DFT results

Formula; Symmetry; Case; measured; Method; Remark; Result
MgHf; P-3m1, trigonal; -; -; r²SCAN; -; "spectral width of the hyperbolic regime 0.00 eV; average imaginary part of the interband relative permittivity (800–2500 nm) 44"
ScAgSn2Se4; P-1, triclinic; P2/m order; -; PET-OMat-S (machine-learned potential); -; V/N 24.9 Å^3/atom
SnSi2; I-4m2, tetragonal; -; -; r²SCAN; -; min. optical phonon freq. at Γ (imag. as negative) 70.00 cm-1
monoclinic ZrO2; P21/c; H on O's site, site 4e at 0.43 0.17 0.66; -; r²SCAN with HSE06 band edges; -; "E_ZPL (hole capture, initial charge 0) 4.61 eV; reorganization energy for hole capture by the q = 0 defect 0.77 eV; ⟨ħω⟩ (h⁺ capture, initial q = 0) 72 meV; lower bound on the Huang–Rhys factor S for hole capture in charge state 0 10.6; crossing-point barrier for nonradiative multiphonon hole capture by the center in charge state 0 4.84 eV; emission maximum assuming radiative hole capture by a center of charge 0 3.85 eV"
La4AgCu6S10; P-1, triclinic; -; -; r²SCAN; -; "normalized first moment of the occupied Cu 3d projected density of states about EF -2.09 eV; occupation n_3p per S atom 4.8; normalized first moment of the occupied S 3p projected density of states about EF -3.28 eV"
ordered Al2Hf0.5Zr0.5N2; P2/m, monoclinic; -; -; LDA (VWN); -; computed band-gap energy 0.00 eV
amorphous ZrSiO (atomic ratio Zr:Si:O = 16.7:16.7:66.7); -; substitutional Ta impurity at the Zr site (Ta_{Zr}), mean over sites; -; r²SCAN; "the same calculation in HSE06 failed its lab check; a learned potential made the glass"; "trap level Et − Ev (+/0) 3.66 eV; acceptor ionization energy (0/-) 4.11 eV"
NaTlGaI3; P2_1/m, monoclinic; -; -; r²SCAN+rVV10; -; formation energy -0.81 eV atom⁻¹
LaCr4C4; I4/m; -; -; r²SCAN; -; electronic density of states at the Fermi level N(EF) 0.43 per eV per atom
MgZrO3; R-3, rhombohedral; -; -; r²SCAN; -; "single-axis rms displacement u_rms (Mg, 298 K) 0.075 Å; single-axis rms displacement u_rms (Zr, 298 K) 0.062 Å; single-axis rms displacement u_rms (O, 298 K) 0.074 Å"
PdNiIn4; Fmmm; neutral Ni interstitial, 24-atom cell; -; r²SCAN; -; maximum host-atom displacement 0.136 Å
Mn2Pd3O8; C2/m, monoclinic; at 600 K; -; r²SCAN+U; -; "third-order anharmonic force in classically sampled thermal configurations as a percent of the harmonic force 21; Γ_4ph as a percentage of Γ_total for heat-carrying phonons 8; percentage contribution of tunneling to thermal conductivity 6"
P; C2/m, monoclinic; -; P (black phosphorus (orthorhombic), Cmce): band gap = 0.33 eV (4.4 K, scanning tunneling spectroscopy); r²SCAN+rVV10; -; computed band-gap energy 2.82 eV
In3O3N; R-3m, rhombohedral; -; -; r²SCAN; -; effective longitudinal optical phonon frequency 63 meV
C12H16O2; P2_1/c, monoclinic; -; -; HSE; -; computed band-gap energy 5.03 eV
GdCuO2; R-3m, rhombohedral; -; -; r²SCAN+U; -; "crystal density 6.54 g/cm3; energy relative to the most stable decomposition products 19 meV atom⁻¹"